Formula & Symmetry & Case & observed & Functional & Remark & Result \\
\hline
Zr2B & P-3m1 & - & - & GGA-PBEsol & - & magnetic moment per atom 0.00 μ_B/atom \\
HfVGe2 & P4/mmm & - & - & r²SCAN & not the ground state; doubtful; without LO-TO splitting & highest Γ-point phonon frequency 275 cm⁻¹ \\
LuAu2In & Fm-3m & - & - & PBEsol with the coupling to phonons & - & Sommerfeld constant γ 5.96 mJ/(mol K²) \\
NaTaO3 & R3c & - & NaTaO3 (perovskite, Pnma): band gap 4.0 eV (approximate) & evGW0 from r2SCAN & - & evGW0 direct band gap 5.11 eV \\
inverse spinel NiFe2O4 & Imma & transition: Curie & NiFe2O4 (spinel, Fd-3m): Curie temperature 850 K (ceramic, quenched from 1570 K, initial susceptibility vs temperature) & r2SCAN+U fit to orders, Monte Carlo & - & T_C from J_ij fitted to energies of spin configurations 714 K \\
WMoS3Se & Cm & sheet, 2 layers & - & PBE+D3(BJ) & - & energy of cleavage 0.58 J m⁻² \\
CuSn3O4 & Pmm2 & 2D sheet, 2-layer-thick film & - & PBE+D3(BJ) & doubtful & E_vac − E_F 4.58 eV \\
wurtzite InP & P6_3mc & - & InP (F-43m): volume 25.41 Å³/atom (diffraction) & PET-OMAD-S (machine-learned potential) & - & cell volume per atom 25.4 Å3/atom \\
SrCaPd & F-43m & - & - & r²SCAN & - & D_calc 4.08 g cm⁻³; energy above the convex hull of competing phases 70 meV atom⁻¹; cohesive energy 3.09 eV/atom; electronic density of states at the Fermi level N(E_F) 0.28 per eV per atom \\
BaBe2(PO4)2 & C2/c & - & - & r²SCAN & - & calculated band gap E_g 5.67 eV \\
Cu3O4 & Pnnm & - & - & r²SCAN & - & ΔE_f -0.62 eV/atom \\
AuGeTe2 & R-3m & - & - & r²SCAN & - & ΔE_f 0.00 eV/atom \\
AcGaF6 & R-3m & - & - & r2SCAN+rVV10 & - & cell volume per atom 12.6 Å3/atom \\
Cs2AgCl4 & I4/mmm & - & - & HSEsol & - & D_calc 3.84 g cm⁻³; energy above the convex hull of competing phases 20 meV atom⁻¹ \\
ZrMnSb & F-43m & - & - & GGA-PBE & - & cell volume per atom 20.5 Å3/atom \\
GaPN2 & Cc & - & - & AMSET (r2SCAN's bands fitted to HSE06's, with spin-orbit coupling) & - & hole mobility at 300 K (AMSET) 165 cm²/Vs; AMSET power factor S²σ at optimal hole doping at 300 K 7.9 μW/(cm K²); AMSET-predicted Seebeck coefficient α at n_h = 10¹⁹ cm⁻³ and T = 300 K 225 μV/K; AMSET electrical conductivity at 300 K for a hole concentration of 10¹⁹ cm⁻³ 117 S/cm; maximum p-type thermoelectric figure of merit at 300 K (assumed κ_L) 0.20; hole drift mobility along the second-best axis at T = 300 K from AMSET 71 cm²/Vs \\